First-principles data

[AFQMC on the volume (with the RPA's size correction)] BeN2Si in R-3m: volume by AFQMC = 6.97 Å³ per atom, correction by AFQMC to the volume = 0.3 %, bulk modulus by AFQMC = 287 GPa [expt.: BeN2Si (Pna21): volume 8.36 Å³/atom (diffraction)]
[AFQMC on the volume (with the RPA's size correction)] LiO3Sb in Pnna: volume by AFQMC = 10.81 Å³ per atom, correction by AFQMC to the volume = -0.2 %, bulk modulus by AFQMC = 110 GPa [expt.: volume 10.78 Å³/atom (diffraction)]